First-principles data

r²SCAN predicts that tetragonal YRhCuGe2 [I-4m2] has a mean Bader basin volume (Y) of 15.7 Å³, a mean Bader basin volume (Rh) of 19.6 Å³, a mean Bader basin volume (Cu) of 13.7 Å³ and a mean Bader basin volume (Ge) of 18.5 Å³. r²SCAN gives monoclinic CuMgF5 [C2/c] an elastic constant (C46) of 8.5 GPa. r²SCAN predicts that monoclinic BiP2O7 [P21] has a resistivity times mean free path along worst axis of 477 ×10⁻¹⁶ Ω m². r2SCAN+U gives rhombohedral Ti3VSb2(PO4)6 [R3] a hole mass (along c) of 16 m_e. HSE06 + spin-orbit coupling predicts that hole transport in hexagonal cadmium telluride has a Seebeck coefficient at 600 K (doping 1e+18 per cm³) of 563 μV/K, a Seebeck coefficient at 600 K (doping 1e+19 per cm³) of 367 μV/K, a Seebeck coefficient at 600 K (doping 1e+20 per cm³) of 183 μV/K and a Seebeck coefficient at 600 K (doping 1e+21 per cm³) of 56 μV/K. r²SCAN gives EuCuSn2 [Cmcm] a quadrupole coupling size (Cu) of 4.89 MHz and a highest NQR line (Cu) of 2.52 MHz. r²SCAN gives monoclinic Y2O3 (yttria) [P21/m] an energy above hull of 78 meV/atom, a cohesive energy of 7.15 eV/atom and a density of 5.47 g/cm³. Experiment gives Y2O3 (Ia-3) a cohesive energy of 7.257 eV per atom (heats of formation). Experiment gives Y2O3 (bcc, Ia-3) a density of 5.03 g/cm³. r2SCAN+rVV10 predicts that Y3Ge5(010) (Fdd2) deposited on TaON(100) (P21/c) (remark: this method failed a lab check: work of separation) has a work of separation of 1.63 J/m². r2SCAN+rVV10 gives monoclinic PdIBr [P21/c] an energy above hull of 0.0 meV/atom, a cohesive energy of 2.80 eV/atom, a density of 6.03 g/cm³ and a formation energy with spin-orbit coupling of -0.329 eV/atom. r2SCAN+SOC predicts that a substitutional Br impurity at the Te site (Br(Te)) in tetragonal CuCo2Te4 [I41/amd] (1 in 16) (remark: doubtful: it includes the strain energy of another functional's geometry) has a substitution energy of 0.0 eV. r²SCAN gives orthorhombic Sc3Sn4 [Cmcm] a unscreened plasma energy of free electrons of 2.88 eV, a least unscreened plasma energy over polarisations of 2.55 eV, a lowest plasmon of 14.27 eV, a sunlight absorbed by an opaque piece of 45 %, a daylight through a 10 nm film of 24 % and a width of hyperbolic range of 0.00 eV. r²SCAN gives orthorhombic Pd2HfSn [Pmmn] a states at Fermi level with spin-orbit coupling of 0.32 per eV per atom. r²SCAN predicts that monoclinic Ga2S3 (gallium sesquisulfide) [Cm] has a mean static permittivity of 8.1, a mean polar phonon of 33 meV and a mean phonon of 29 meV. As measured, Ga2S3 (γ, F-43m) has a static permittivity of 7.5 (298 K, infrared reflectivity). r2SCAN+D3(BJ) gives C6H3Cl2NO2 [P21/m] (at 6 GPa) a lattice constant a of 3.411 Å, a lattice constant b of 12.87 Å, a lattice constant c of 6.431 Å, a density of 2.281 g/cm³, a mean distance to the nearest neighbour of 1.264 Å and a shortest distance from O to its first shell of neighbours of 1.226 Å. When C6H3Cl2NO2 (P21/m) is measured, a = 3.812, b = 13.645, c = 6.898 Å (single crystal, 100 K, single-crystal X-ray diffraction, on the paper's own axes). r²SCAN gives monoclinic Ti3Ni2Si4 [C2/m] a lattice constant a of 9.269 Å, a lattice constant b of 3.838 Å and a lattice constant c of 7.347 Å. r²SCAN predicts that MoSi2-type Au2Al (no spin) has a density of 14.22 g/cm³, a cohesive energy of 3.79 eV/atom and a states at Fermi level of 0.221 per eV per atom. r2SCAN + spin-orbit coupling predicts that orthorhombic CaZn3O4 [Amm2] has a undoped conductivity over relaxation time (900 K) of 0.00034 ×10¹⁸ per Ω m s. r²SCAN predicts that ScZrSe2 [Imm2] has an elastic constant (C44) of 62.5 GPa, an elastic constant (C55) of 64.9 GPa and an elastic constant (C66) of 93.7 GPa. r²SCAN gives rhombohedral SrB2PtO6 [R-3] (+2% biaxial strain in the (11-20) plane) a lowest optical phonon at the zone centre (negative if imaginary) of 110.0 cm⁻¹, a mean electronic relative permittivity of 4.112 and a long-wavelength refractive index (mean over directions) of 2.028. r2SCAN+rVV10 predicts that tetragonal Eu2AgTe4 [P-4m2] has a magnetisation of 0.76 T and a spin polarisation at Fermi level of 86 %. r²SCAN gives tetragonal Ag2ZrGa [I4/mmm] a density of 8.66 g/cm³, an energy above competing phases of 244 meV/atom, a cohesive energy of 3.69 eV/atom and a states at Fermi level of 0.54 per eV per atom. r2SCAN+U+rVV10 gives trigonal ordered MnI0.5Br1.5 [P-3m1] an energy above hull of 7 meV/atom, a density of 4.56 g/cm³ and a formation energy with spin-orbit coupling of -1.142 eV/atom. r²SCAN gives monoclinic GdLu3S6 [P21/m] (at 300 K) a frequency below which heat is carried in 100 nm grains (50%) of 58 cm-1 and a frequency below which heat is carried in 100 nm grains (90%) of 111 cm-1. r2SCAN+rVV10 predicts that RbCaBiCl6 [P-31c] has a quadrupole coupling size (Ca) of 0.268 MHz, a highest NQR line (Ca) of 0.057 MHz, a field gradient Vzz (Bi) of 0.97 ×10²¹ V/m², a field gradient's asymmetry (Bi) of 0.00, a quadrupole coupling size (Bi) of 9.90 MHz and a highest NQR line (Bi) of 1.65 MHz. LDA predicts that Te2AsPSe [C2/m] has a calculated band gap of 0.2 eV. HSE06 + spin-orbit coupling gives electrons in the conduction band of orthorhombic Sn2(PO4)Cl (tin(II) chloride phosphate) [Ama2] a highest power factor over relaxation time (300 K) of 8.8 ×10¹⁰ W/(m K² s), a highest power factor over relaxation time (600 K) of 26 ×10¹⁰ W/(m K² s) and a highest power factor over relaxation time (900 K) of 40 ×10¹⁰ W/(m K² s). r²SCAN gives hexagonal MnCoGe [P-62m] an electrons per atom (filled shells, Ge 4p) of 3.3 and a band centre from the Fermi level (filled shells, Ge 4p) of -4.54 eV. r²SCAN gives ZnBe3Se4 [P-43m] a powder d of 5.22 pm/V, a largest d with pump and harmonic polarised alike of 7.13 pm/V, a refractive index of 2.403 and a Miller ratio of 0.048 pm/V. r²SCAN predicts that ScPtCu2 [Pmmn] has a wavelength (dip in reflectance) of 690 nm and a reflectance (dip in reflectance) of 43 %. SevenNet-0 (machine-learned potential) predicts that cubic KRbSe [F-43m] has a lowest optical phonon at the zone centre (negative if imaginary) of 77.86 cm⁻¹. r²SCAN gives monoclinic LiYSiO4 [P21/c] an elastic constant (C11) of 243 GPa, an elastic constant (C12) of 82.5 GPa, an elastic constant (C13) of 74.9 GPa, an elastic constant (C22) of 180 GPa, an elastic constant (C23) of 79.1 GPa and an elastic constant (C33) of 193 GPa. GGA-PBEsol predicts that rhombohedral Na2AuF [R-3m] has a lowest optical phonon at the zone centre (negative if imaginary) of 61.81 cm⁻¹.